| Formula | Space group | Case | Method | Remark | Result | expt. |
|---|---|---|---|---|---|---|
| Ga5Al3Sb8 | Cm | Si substituting for Ga (site 2 of 3), 20% Si | HSE06 | - | computed widest DOS gap near the Fermi level EF 0.465 eV; computed energy separation between the highest filled and lowest empty states 0.000 eV | - |
| β-MgMoO4 | - | substitutional nickel impurity at the molybdenum site (Ni(Mo)) (site 2 of 2), sublattice concentration 1/4 | r2SCAN+rVV10 | doubtful | computed widest DOS gap near the Fermi level EF 1.196 eV | undoped MgMoO4 (C2/m): band gap 4.97 eV (single crystal, optical absorption edge) |
| Cd2Hg2STe3 | Pmm2, #25 | neutral copper in an interstitial position (Cu(i)), 32-atom simulation cell | HSE06 | - | computed widest DOS gap near the Fermi level EF 0.456 eV; computed energy separation between the highest filled and lowest empty states 0.000 eV | - |
| chalcopyrite CuInS2 | I-42d, #122 | substitutional antimony impurity at the indium site (Sb(In)), sublattice concentration 1/8 | HSE06 | - | computed widest DOS gap near the Fermi level EF 0.976 eV; computed energy separation between the highest filled and lowest empty states 0.976 eV | undoped CuInS2 (chalcopyrite, I-42d): band gap 1.5 eV (298 K) |
| Sr2PbO4-type Cd2SnO4 | - | substitutional rhenium impurity at the tin site, site fraction 1/4 | r2SCAN | - | computed widest DOS gap near the Fermi level EF 1.006 eV; computed energy separation between the highest filled and lowest empty states 0.000 eV | - |
| CsKIn2I4 | P2/m | neutral Cs vacancy, 32-atom cell | HSE06 | - | computed widest DOS gap near the Fermi level EF 1.658 eV; computed energy separation between the highest filled and lowest empty states 0.738 eV; cell spin magnetic moment 1 μ_B; largest on-site spin moment 0.363 μ_B | - |
| Ga2Al2PAs3 | Fmm2 | - | HSE06 | - | computed widest DOS gap near the Fermi level EF 2.003 eV; computed energy separation between the highest filled and lowest empty states 2.003 eV | - |
| Ca4MgSe5 | R-3m, #166 | neutral magnesium on the calcium site (Mg(Ca)) (site 2 of 2), 30-atom simulation cell | DD-r2SCANH | - | computed widest DOS gap near the Fermi level EF 3.594 eV; computed energy separation between the highest filled and lowest empty states 3.594 eV | - |